Computed values

Q: What does DFT-PBEsol give for tetragonal Cd4Sr (space group I4/mmm, No. 139)?
A: The lowest optical phonon at the zone centre (negative if imaginary) is 51.23 cm⁻¹.

Task: estimate the DFT (r2SCAN) result for rhombohedral GeH3Na (space group R3m, No. 160).
Answer: density 2.18 g/cm³ and cohesive energy 2.45 eV/atom

Q: What does DFT-PBE give for rhombohedral BeCo2Zr (space group R-3m, No. 166) (treated as non-magnetic)?
A: The density is 6.83 g/cm³, the cohesive energy is 5.16 eV/atom and the states at Fermi level is 1.37 per eV per atom.

Q: What does r2SCAN+rVV10 give for rhombohedral ErI3 (space group R-3, No. 148)?
A: The volume is 41.5 Å³ per atom.

Task: estimate the G0W0@r2SCAN, before the exciton result for tetragonal CaK2O12P4 (space group I-4, No. 82).
Answer: calculated band gap by G0W0, before the exciton 9.51 eV

Task: estimate the RPBE result for a (103) slab of tetragonal HfNi2Si2 (space group I4/mmm, No. 139).
Answer: adsorption energy of H by RPBE -0.07 eV, adsorption energy of CO by RPBE -1.21 eV and adsorption energy of H less that of CO by RPBE 1.15 eV

Q: What does DFT-PBEsol give for hexagonal Ni3P (space group P6322, No. 182)?
A: The volume is 11.9 Å³ per atom.
When Ni3P (I-4) is measured, the volume is 10.98 Å³/atom (diffraction).

Task: estimate the r2SCAN+rVV10 result for rhombohedral K3SbSe4 (space group R3c, No. 161).
Answer: formation energy -1.03 eV per atom

Q: What does r2SCAN+rVV10 give for tetragonal I5Sn2Tl (space group I4/mcm, No. 140)?
A: The magnetic moment is 0.00 μB per atom.

Task: estimate the DFT-PBEsol result for C15 Laves phase BaPd2 (space group Fd-3m, No. 227).
Answer: bulk modulus 90 GPa

Q: What does r2SCANh give for orthorhombic Mg3S4Zn (space group Pmn21, No. 31)?
A: The magnetic moment is 0.00 μB per atom.

Task: estimate the DFT (r2SCAN) result for CsMnO2 (space group I-42d).
Answer: formation energy -1.85 eV per atom

Task: estimate the DFT-PBEsol result for zinc-blende AlP (space group F-43m, No. 216).
Answer: mean lattice thermal conductivity at 300 K 86.44 W/(m K) and mean lattice thermal conductivity at 300 K with a single isotope of each element 86.44 W/(m K)
Measurements on AlP (F-43m) find a thermal conductivity of 92 W/(m K) (sphalerite, 300 K).

Task: estimate the DFT (LDA) result for trigonal GeSSe (space group P3m1, No. 156).
Answer: lowest optical phonon at the zone centre (negative if imaginary) 128.6 cm⁻¹

Task: estimate the PBE+D3(BJ) result for an isolated sheet of monoclinic Hf3Se8Ti (space group C2/m, No. 12) (number of layers: 1).
Answer: cleavage energy 0.48 J/m²

Q: What does r2SCAN+rVV10 give for orthorhombic FO2Os (space group C2221, No. 20)?
A: The volume is 11.2 Å³ per atom.

Q: What does GLLB-SC give for B4 MgS?
A: The electron effective mass is 0.31 electron masses.

Q: What does DFT-PBEsol give for tetragonal AgNa5Te3 (space group I-4m2, No. 119)?
A: The formation energy is -0.73 eV per atom.

Q: What does DFT (r2SCAN) give for NaCaCu2As2 (space group P-3m1)?
A: The plasma energy in r2SCAN is 3.93 eV, the resistivity at 300 K of a square wire 8 nm wide in r2SCAN is 19.4 μΩ cm, the phonon-limited resistivity at 77 K by Ziman's formula in r2SCAN is 1.96 μΩ cm, the rise of the phonon-limited resistivity with temperature at 300 K in r2SCAN is 0.369 % per K, the Drude lifetime of the electrons at 300 K in r2SCAN is 23.8 fs and the ratio of the highest to the lowest resistivity by direction is 254.98.

Q: What does DFT (r2SCAN) give for rhombohedral BrKO3 (space group R3m, No. 160)?
A: The formation energy is -0.67 eV per atom.
Measurements on it find a formation enthalpy of -360.2 kJ/mol (298 K).

Task: estimate the hybrid DFT (HSE06) result for trigonal Br3HgY (space group P-3, No. 147).
Answer: calculated least direct gap 1.78 eV

Task: estimate the DFT-PBEsol result for zircon-type LuO4V.
Answer: lattice constant a 7.018 Å, lattice constant c 6.187 Å, density 6.320 g/cm³, mean distance to the nearest neighbour 1.798 Å, shortest distance from V to its first shell of neighbours 1.709 Å and longest distance from V to its first shell of neighbours 1.709 Å
In experiments on it, a = 7.026, c = 6.231 Å (zircon) and the density is 6.23 g/cm³ (zircon type).

Q: What does rVV10 give for an isolated sheet of orthorhombic Ge2SSe (space group Pmc21, No. 26) (2-layer stack)?
A: The cleavage energy is 0.52 J/m².

Q: What does DFT (r2SCAN) give for orthorhombic Na2O4RbV (space group Pmn21, No. 31)?
A: The density is 3.16 g/cm³, the energy above competing phases is 14 meV/atom and the cohesive energy is 4.71 eV/atom.

Q: What does DFT (r2SCAN) give for a (0001) slab of rhombohedral Ba2Cu13La2 (space group R-3m, No. 166)?
A: The work function is 2.25 eV.

Q: What does r2SCAN+rVV10 give for orthorhombic CaI3Tl (space group Cmcm, No. 63)?
A: The magnetic moment is 0.00 μB per atom.

Task: estimate the hybrid DFT (HSE06) result for rhombohedral O3SrTe (space group R3c, No. 161).
Answer: calculated least direct gap 4.98 eV

Q: What does DFT (r2SCAN) give for NiCdSb2 (space group P-3m1) (no spin)?
A: The formation energy is -0.10 eV per atom.

Task: estimate the DFT (LDA) result for tetragonal BInN2 (space group P-4m2, No. 115) (remark: doubtful: it includes the strain energy of another functional's geometry).
Answer: formation energy -0.31 eV per atom

Task: estimate the DFT (r2SCAN) result for cubic CuMg (space group Pm-3m, No. 221).
Answer: volume 15.2 Å³ per atom

Task: estimate the rev-vdW-DF2 result for TlOH·H2O (space group Pc).
Answer: formation energy -0.93 eV per atom

Q: What does r2SCAN+rVV10 give for trigonal AgErTe2 (space group P3m1, No. 156)?
A: The volume is 30.9 Å³ per atom.